Computed values

Crystal & Symmetry & System & Functional & Remark & Result & experiment \\
\hline
tetragonal Sr$_2$Ca & I4/mmm & - & DFT (r2SCAN) & - & mean Bader charge (Sr) 0.49 e; mean Bader charge (Ca) -0.97 e & - \\
orthorhombic RbNbS$_3$ & Amm2 & - & DFT (PBEsol) & - & lowest optical phonon at the zone centre (negative if imaginary) 78.58 cm⁻¹ & - \\
La3SbSe6 & Cmc21 & - & r2SCAN+rVV10 & - & energy of formation -1.8 eV per atom & - \\
hexagonal Hf$_4$BiAsP$_2$ & P$\bar{6}$m2 & - & PBEsol + SOC & - & electron phonon coupling lambda 0.16; three lowest branches share of lambda 20 %; superconducting temperature 0.00 K; superconducting temperature anisotropic 0.00 K; Sommerfeld coefficient with phonon enhancement 4.9 mJ/(K² mol of formula units); states of both spins at Fermi level 0.23 per eV per atom & - \\
tetragonal yttrium disilicide (001)/fcc copper(111) interface, coincidence cell 3 & - & - & r2SCAN+rVV10 & - & work of separation 2.55 J/m²; shortest distance across 2.18 Å; contact potential -0.304 eV & - \\
Ta4CN & P-3m1 & - & SevenNet-l3i5 (machine-learned potential) & without LO-TO splitting & top optical phonon 655 cm⁻¹ & - \\
LaAs2 & I41/amd & - & DFT (r2SCAN) & - & volume 25 Å³ per atom & LaAs2 (Cc): volume 24.90 Å³/atom (295 K, diffraction) \\
cubic MnGa$_4$ & Im$\bar{3}$m & - & r2SCAN+rVV10 & - & density 6.49 g/cm³; energy above competing phases -25 meV/atom; cohesive energy 3.26 eV/atom; states at Fermi level 0.22 per eV per atom & - \\
RbKSn2O3 & R-3m & - & hybrid DFT (HSE06) & - & complexity factor of the holes in HSE06 1.0; hole mass in HSE06, in the lightest direction 0.21 mₑ; hole mass in HSE06, in the heaviest direction 0.37 mₑ; least vertical distance from the holes' band to the next, near its edge, in HSE06 2.69 eV; assured complexity factor of the holes in HSE06 1.0; assured density-of-states mass of the holes in HSE06 0.24 mₑ & - \\
CuMg6ZnO8 & P4/mmm & - & r2SCAN+U & - & field gradient Vzz (Cu) 17.7 ×10²¹ V/m²; field gradient's asymmetry (Cu) 0.00; quadrupole coupling size (Cu) 94.4 MHz; highest NQR line (Cu) 47.2 MHz; field gradient Vzz (Zn) 1.05 ×10²¹ V/m²; field gradient's asymmetry (Zn) 0.00 & - \\
hexagonal Ti$_2$InN(0001)/tetragonal chromium dioxide (101) interface & - & - & r2SCAN+rVV10 & - & work of separation 5.78 J/m²; shortest distance across 1.92 Å; contact potential -1.18 eV & - \\
Mg2SbN3 & C2/c & - & DFT (PBEsol) & - & volume 13 Å³ per atom & - \\
rhombohedral ZnPdF$_6$(0001)/rhombohedral aluminum fluoride (0001) interface & - & - & r2SCAN+rVV10 with HSE06 band edges & - & valence offset (film less substrate) 0.498 eV; conduction offset (film less substrate) -6.35 eV & - \\
zinc-blende CdSe & F$\bar{4}$3m & +3% [110] uniaxial strain & PBE0 & - & volume 29 Å³ per atom & unstrained CdSe (P63mc): volume 28.05 Å³/atom (diffraction) \\
IrSn deposited on N-terminated diamond(110) & - & - & DFT (r2SCAN) & - & interface energy 6.03 J/m² & - \\
cubic HfFe$_4$Zr & F$\bar{4}$3m & using the HfFe$_4$Pd cell parameters & LAK & - & net moment 1.2 μB per atom & - \\